DFT results

Calculations on Bi3SICl2 [C2/m] with r²SCAN+rVV10 yield a density-of-states mass of the electrons of 0.52 mₑ, an electron mass in the lightest direction of 0.26 mₑ, an electron mass in the heaviest direction of 2.19 mₑ, an electrons' distance to the next band at their edge of 0.33 eV, a density-of-states mass of the holes of 1.90 mₑ and a hole mass in the lightest direction of 0.12 mₑ. Calculations on orthorhombic dimanganese boride with PBE yield a density of 7.54 g/cm³, an energy above competing phases of -47 meV/atom, a cohesive energy of 5.09 eV/atom and a states at Fermi level of 0.61 per eV per atom. Measurements on Mn2B (Fddd) find a density of 7.19 g/cm³ (orthorhombic, FeCrB type, single crystal, X-ray diffraction). With r²SCAN+rVV10, we obtain for YPt [Pm-3m] a density of 11.31 g/cm³, an energy above competing phases of 67 meV/atom, a cohesive energy of 6.49 eV/atom and a states at Fermi level of 0.50 per eV per atom. With r2SCAN, we obtain for K2Pd5Se6 [P-3m1] a density of 6.17 g/cm³, an energy above competing phases of 92 meV/atom, a cohesive energy of 3.46 eV/atom and a states at Fermi level of 0.22 per eV per atom. With r2SCAN, we obtain for BaZr2SnO6 [R3m] a magnetic moment of 0.00 μB per atom. With r2SCAN, we obtain for K2NiF4-type Sr2MnO4 a density of 5.47 g/cm³ and a cohesive energy of 5.37 eV/atom. Calculations on the (100) surface of LaSi2TaO8 [I-4m2] (3.4 Å film) with PBEsol yield a mean distance to the nearest neighbour of 1.729 Å, a distance between the film's outermost nuclei of 2.597 Å and a shortest distance between two atoms of 1.611 Å. Calculations on Pb2HgBr6 [P-1] with HSE06 yield a computed least direct gap of 3.38 eV. Calculations on LiBeAs [P4/nmm] with DD-RSH-CAM with spin-orbit coupling yield a computed band gap of 1.61 eV. With r2SCAN, we obtain for MnFe3N [Pm-3m] a density of 7.00 g/cm³, an energy above competing phases of 158 meV/atom, a cohesive energy of 4.48 eV/atom and a states at Fermi level of 0.59 per eV per atom. Calculations on Al [Fm-3m] (+1% biaxial strain in the (110) plane) with PBEsol (remark: doubtful: the k-mesh, or the interpolation on it, may be too coarse) yield a volume of 16.4 Å³ per atom. When unstrained Al (Fm-3m) is measured, the volume is 16.60 Å³/atom (diffraction). With RPBE, we obtain for the (100) surface of Mn2Sb [P4/nmm] (9.7 Å film) (remark: not the ground state) a density of states within about 0.2 eV of the Fermi level of 1.021 states/eV per atom, a spin polarisation near the Fermi level of 7.42 % and a largest spin moment on one atom of 3.845 μB. With r2SCAN, we obtain for K2NbVO6 [Amm2] an energy above competing phases of 41 meV/atom. Calculations on B1 thallium(I) chloride with PBE (remark: without LO-TO splitting) yield a highest zone-center phonon of 61 cm⁻¹. Experiment gives TlCl (Pm-3m) a zone-centre TO phonon of 63 cm⁻¹ (infrared reflectivity oscillator fit). With r2SCAN, we obtain for La4B2Cl5 [Immm] (nonmagnetic calculation) a formation energy of -1.84 eV per atom. With PBEsol, we obtain for K2ZnF4 [Fd-3m] (compare: structure) a volume in PBEsol of 17.33 Å³ per atom and a formation energy in PBEsol of -2.525 eV per atom. Experiment gives K2ZnF4 (I4/mmm) a volume of 15.42 Å³/atom (diffraction). Calculations on ThIrSb [F-43m] with r2SCAN yield a volume of 25.5 Å³ per atom. With r2SCAN, we obtain for EuB2O3F2 [P-3] (remark: the magnetic order is undecided) a largest atomic moment of 6.76 μB, a magnetisation of 0.93 T and a lead of parallel spins over the best other order of 0.0 meV per magnetic atom. Calculations on EuRhPd [Imma] with r2SCAN yield a density of 10.64 g/cm³, an energy above competing phases of 26 meV/atom, a cohesive energy of 4.51 eV/atom and a states at Fermi level of 1.24 per eV per atom. Calculations on NbMo2 [P-3m1] with PBEsol yield a phonon-limited resistivity at 300 K of 4.2 μΩ cm. Calculations on PuMnH8 [P-4n2] with r2SCAN yield a density of 7.21 g/cm³ and a cohesive energy of 2.69 eV/atom. With PBE, we obtain for TiAgAl2 [I-4m2] a volume of 16.5 Å³ per atom. Calculations on Na5Au13 [R3m] with r2SCAN yield a shear modulus of 28 GPa and a Young's modulus of 75 GPa. With PBEsol+D3, we obtain for CaMgS2 [P4/mmm] an energy of mixing from CaS and MgS in the Fm-3m structure of 60.59 meV/atom. With HSE06, we obtain for Hg2GeSe4 [I-4] a computed least direct gap of 1.25 eV. Measurements on Hg2GeSe4 (I-4) find a band gap of 1.17 eV (powder, UV-vis diffuse reflectance). With r2SCAN, we obtain for β-quartz GeO2 [P6222] a volume of 16.4 Å³ per atom. When GeO2 (P42/mnm) is measured, the volume is 9.23 Å³/atom (diffraction). With PBEsol, we obtain for titanium (Ti) [P6/mmm] (external pressure of 12 GPa) a lattice constant a of 4.372 Å, a lattice constant c of 2.724 Å, a density of 5.288 g/cm³, a mean distance to the nearest neighbour of 2.591 Å, a shortest distance from Ti to its first shell of neighbours of 2.524 Å and a longest distance from Ti to its first shell of neighbours of 2.868 Å. Experimentally, Ti (omega, P6/mmm) has a = 4.614, c = 2.832 Å (polycrystal, metastable phase retained after 11 GPa shock, high purity, neutron diffraction). Experimentally, Ti (α (hcp), P63/mmc) at ambient pressure has a density of 4.54 g/cm³ (293 K). Calculations on ordered Si0.5Ge0.25Sn0.25 [Pmm2] with PET-OMAD-S (machine-learned potential) yield a lowest optical phonon at the zone centre (negative if imaginary) of 69.67 cm⁻¹. With r²SCAN+D4, from the optical spectrum, we obtain for Zr2Se3 [R3m] a plasma energy of the free electrons of 1.87 eV. Calculations on phospham (PN2H) [P212121] with r2SCAN yield an electronic permittivity of 3.53, a lowest optical vibration at Γ of 98 cm⁻¹ and a highest vibration at Γ, with the longitudinal shift of 3442 cm⁻¹. With VASP (PBEsol), we obtain for GaAs, doped with 10^20.1 cm⁻³ Zn, grown at 700 °C with anion share 0.9 and 10^−1 bar of hydrogen, annealed at 400 °C (remark: in holes, at the solubility limit) a log10 of the doping limit per cm³ of 20.64. Calculations on LiNi2CrO4 [Imma] with r²SCAN+U yield a largest atomic moment of 2.51 μB and a magnetisation of 1.15 T.